Calculated properties

Calculations on Br9 Cs3 Ho2 (R-3c, no. 167) with r²SCAN+rVV10 yield an average volume per atom of 35.7 Å³/atom. When it is measured, the volume is 35.69 Å³/atom (diffraction).

Calculations on MnRh4ZnGa2 (P4/mmm) with DFT-r2SCAN yield an average volume per atom of 13.5 Å³/atom.

With PET-MAD-S 1.6 (machine-learned potential), we obtain for Ag1 Cl1 H2 O1 (Pmma, no. 51) ((001) biaxial strain, ε = +1%) an average volume per atom of 14.3 Å³/atom.

With DFT-r2SCAN, we obtain for PdP2 (palladium diphosphide) (Pa-3, no. 205) an average volume per atom of 15.7 Å³/atom.

Calculations on Sc6BTe5 (C2/m) with DFT-r2SCAN yield an average volume per atom of 24.1 Å³/atom.

With DFT-r2SCAN, we obtain for Au2 In2 Mg5 (Cmce, no. 64) an average volume per atom of 22.0 Å³/atom.

With optB88-vdW, we obtain for Li5Pd (P-62m) an average volume per atom of 15.8 Å³/atom.

With rev-vdW-DF2, we obtain for Ca1 Ga2 H2 (P-3m1, no. 164) an average volume per atom of 14.2 Å³/atom.

With DFT-PBEsol, we obtain for Hf5 N4 (I4/m, no. 87) ((110) biaxial strain, ε = -2.4%) an average volume per atom of 12.2 Å³/atom.

Calculations on In4SnTe5 (I4/mmm) with r²SCAN+rVV10 yield an average volume per atom of 30.1 Å³/atom.

Calculations on Ho1 Na1 S2 (R-3m, no. 166) with DFT-r2SCAN (remark: not the ground state) yield an average volume per atom of 22.4 Å³/atom. Experiment gives it a volume of 22.39 Å³/atom (293 K, diffraction).

Calculations on Au1 K3 O2 (Ibam, no. 72) with DFT-PBEsol yield an average volume per atom of 20.1 Å³/atom.

With SevenNet-0 (machine-learned potential), we obtain for Au1 Fe4 Ti5 (P4/mmm, no. 123) an average volume per atom of 13.9 Å³/atom.

With HISS, we obtain for Ga1 N2 Ti3 (P6_3/mmc, no. 194) an average volume per atom of 11.4 Å³/atom.

With DFT-PBEsol, we obtain for N6 Sr1 (Fddd, no. 70) an average volume per atom of 14.7 Å³/atom.

Calculations on Al8 C2 O1 S7 (Cm, no. 8) ((010) biaxial strain, ε = +0.75%) with MACE-MPA-0 (machine-learned potential) yield an average volume per atom of 19.2 Å³/atom.